First-principles data

We ran PBEsol+DMFT at 600 K, paramagnetic on tetragonal NaBaNb₂O₆ (space group P4/mmm) (double counting: following, bands: pbesol, kelvin: 600) and found that its calculated paramagnetic-phase band gap from dynamical mean-field theory is 0.0 eV, its DMFT quasiparticle mass enhancement m*/m_b is 1.15, its coefficient of the T-linear electronic heat capacity per formula unit in DMFT is 6.5 mJ/(mol K²), its maximum single-axis long-lived local moment of the paramagnetic phase from DMFT is 0.10 μB and its largest single-axis instantaneous local moment from dynamical mean-field theory is 1.42 μB.
When C10H5BrCl2N2 (space group P21) is calculated with r2SCAN+rVV10, the effective mass of electrons is 6.70 mₑ.
When a bcc W (110)/orthorhombic Sr₂Ta₂O₇ (010) junction is calculated with r2SCAN+rVV10, the d_min (film–substrate) is 2.07 angstrom and the interfacial dipole is 1.63 eV.
We ran r2SCAN+rVV10 on monoclinic CsPbHgBr₃ (space group C2/m) and found that its energy above the ground-state hull is 97 meV atom⁻¹, its cohesion energy is 2.66 eV atom⁻¹, its ρ is 6.00 g/cm3 and its spin-orbit-corrected formation energy per atom is -1.088 eV atom⁻¹.
We ran r2SCAN+rVV10 on the tetragonal VGaAl₂(112) surface (space group I4̄m2) and found that its work function Φ is 4.37 eV.
We ran r2SCAN+U on the monoclinic BaVAs₂O₈(110) surface (space group P2₁/c) (Ba termination above O) and found that its position of filled surface states above the valence band edge is 0.17 eV, its energy of the lowest unoccupied surface state below the CBM is 0.25 eV and its scalar surface stress ½ Tr f (positive if tensile) is 0.1 N/m.
We ran PET-OMAD-S (machine-learned potential) on orthorhombic Ga₄Al₃N₂As₅ (space group Imm2) and found that its average volume per atom is 18.8 Å3/atom.
When trigonal NbCo₂NiSi₅ (space group P3m1) is calculated with GGA-PBEsol, the average volume per atom is 13.4 Å3/atom.
When sulvanite-type copper tantalum sulfide is calculated with r²SCAN, the NLO coefficient d_powder is 5.66 pm/V, the maximum SHG coefficient d for parallel pump and harmonic polarizations is 7.73 pm/V, the refractive index (RI) is 2.411 and the Miller δ is 0.051 pm/V. Experiment gives Cu3TaS4 (P-43m) a refractive index of 2.45 (film, at 477 nm, optical interference fringes).
When rhombohedral zinc hexafluorostannate (space group R3̄) (-3% biaxial strain in the (0001) plane) is calculated with GGA-PBEsol, the energy relative to the unstrained structure is 1.987 meV atom⁻¹ and the average of the two in-plane principal stresses (tension taken as positive) is -0.836 GPa.
We ran r2SCAN+rVV10 on amorphous Si64Ca23Zr13 oxynitride with 44% N (remark: a learned potential made the glass; this method failed its lab check; its conductivities tend to be low) and found that its thermal conductivity (Allen-Feldman, 600 K) is 1.08 W/m·K.
When orthorhombic TlZnPuS₃ (space group Cmcm) is calculated with HSE, the calculated direct band gap is 2.52 eV.
We ran HISS on monoclinic KRbLaYS₄ (space group P2/m) and found that its K_0 is 44 GPa.
We ran r²SCAN on a Li_Si center in zincblende Si₀.₅Ge₀.₅ (space group F4̄3m) (1 in 27) and found that its unit cell dimension a is 5.551 angstrom, its avg. dopant–NN distance (4 neighbors) is 2.473 angstrom and its ΔV/V (per-atom volumes) is 0.343 %.
When cubic ZnSe (100) contacted by L10 MnPt (001) is calculated with r2SCAN+rVV10 with HSE06 band edges (remark: this method failed a lab check: a barrier's change between two metals on one substrate), the Schottky barrier height for electrons is 1.32 eV and the Schottky barrier height for holes is 1.02 eV.
When tetragonal LaScGa₂ (space group P4/mmm) (+0.5% uniaxial strain along [001]) is calculated with r²SCAN, the minimum optical phonon frequency ω_min at the Γ point (imaginary modes negative) is 82.84 cm⁻¹.